| crystal | symmetry | system | method | remark | heat of formation [eV per atom] | measured |
|---|---|---|---|---|---|---|
| CdSnPSb | I2_12_12_1 | - | PBEsol | - | 0.00 | - |
| SrCd2Ag3 | P6/mmm | - | MACE-MPA-0 (machine-learned potential) | - | -0.22 | - |
| Ti2Pt | I4/mmm | - | RPA@r2SCAN | - | -0.72 | - |
| SrCaMgH6 | P3m1 | m/n superlattice, m = 1, n = 1 | PET-OMat-S (machine-learned potential) | - | -0.43 | - |
| Cs4Sr4P2BiAs | I4mm | - | LDA | - | -0.91 | - |
| ZrIn2 | I4_1/amd | - | PBEsol | - | -0.36 | formation enthalpy -114.6 kJ/mol, or -0.3959 eV/atom (298 K, drop solution calorimetry in liquid aluminium) |
| Sr3WO6 | P2_1/c | - | r2SCAN | - | -2.99 | - |
| Y5Pu3Se8 | R-3m | - | r2SCAN | - | -2.01 | - |
| TiTaMo2 | F-43m | - | PET-OMAD-S (machine-learned potential) | - | -0.09 | - |
| zinc-blende ZnSe | F-43m | - | B3LYP | - | -0.92 | formation enthalpy -38 kcal/mol (298 K) |
| Pr9Ga4 | I4/m | - | r2SCAN | - | -0.43 | - |
| Pt4S2Se5Te | P3m1 | - | optB88-vdW | doubtful: it includes the strain energy of another functional's geometry | -0.35 | - |
| Zr8AlIn | P4/m | - | PET-OMat-S (machine-learned potential) | - | -0.18 | - |
| Al3PAsSb | P3m1 | - | PET-MAD-S 1.6 (machine-learned potential) | - | -0.48 | - |
| Bi6SnTe10 | R-3m | - | r2SCAN+rVV10 | - | -0.27 | formation enthalpy -338.6 kJ/mol (298 K, EMF) |
| AgCuFeF6 | C2/c | - | r2SCAN+U | - | -2.02 | - |
| C12H9ClFNO3 | P-1 | - | r2SCAN+rVV10 | - | -0.36 | - |
| La4Ti3O12 | P21/c | - | r2SCAN | - | -3.60 | - |
| Y11Ta5O28 | Pm | - | r2SCAN | - | -3.62 | - |
| Ru2GaAl | P4/mmm | - | PBEsol | - | -0.48 | - |
| SrCu2F6 | P2_1/c | - | r2SCAN+rVV10 | - | -2.66 | - |
| Sn2HfSSe5 | P3m1 | - | LAK | doubtful: it includes the strain energy of another functional's geometry | -0.76 | - |
| Mg2CdWO6 | P2_1 | - | r2SCAN | - | -2.39 | - |
| Fe2Al | Pnma | - | r2SCAN | - | -0.19 | - |